A two-dimensional structure of FeOCl-type zirconium nitride iodide (number of layers: 1) was studied in r2SCAN+D3(BJ), where its cleavage energy equals 0.2 J/m².
NiAs-type titanium monoselenide (P63/mmc, #194) was studied in r2SCAN+rVV10, where its density equals 5.94 g/cm³, its energy above competing phases equals 45 meV/atom, its cohesive energy equals 5.08 eV/atom and its states at Fermi level equals 0.53 per eV per atom.
body-centered cubic niobium (under an applied pressure of 3 GPa) was studied in DFT-r2SCAN, where its density of states within about 0.2 eV of the Fermi level equals 1.431 states/eV per atom, its mean Fermi velocity equals 5.945 10⁵ m/s, its Drude plasma energy (mean over directions) equals 9.412 eV and its resistivity times mean free path, ρλ (mean over directions) equals 3.914 10⁻¹⁶ Ω m². In experiments on Nb (Im-3m) at ambient pressure, the plasma energy is 7.21 eV (from infrared Drude fit, optical) and the product of resistivity and mean free path is 3.7 10⁻¹⁶ Ω m² (the empirical constant of Goodman and Kuhn).
Within DFT-r2SCAN, the point defect O_C in Nb2CSn MAX phase (dopant: O, 25%) is found to have a lattice constant a of 3.308 Å, a lattice constant c of 13.48 Å, a mean distance from the doped site to its 6 nearest neighbours of 2.160 Å and a change in volume per atom of 0.428 %.
tungsten thiotetrachloride (WSCl4) (I4/m, #87) was studied in r2SCAN+rVV10, where its volume equals 24 Å³ per atom. As measured, WSCl4 (P-1) has a volume of 26.27 Å³/atom (diffraction).
Within MACE-MPA-0 (machine-learned potential), GaInNSb (P2221, #17) (remark: doubtful: it relaxed to a cell whose proportions differ from the given one's by over 8%) is found to have a lowest optical phonon at the zone centre (negative if imaginary) of 26.16 cm⁻¹.
Within DFT (LDA), SnCsIBr2 perovskite (P4/mmm, #123) (+2% [110] uniaxial strain, lateral dimensions fixed) is found to have an energy relative to the unstrained cell of 1.411 meV/atom and a uniaxial stress, positive in tension of 0.609 GPa.
Within DFT-r2SCAN, Ti3Li4Cl8 (R3m, #160) (spin-unpolarized) is found to have a density of 2.86 g/cm³ and a cohesive energy of 3.67 eV/atom.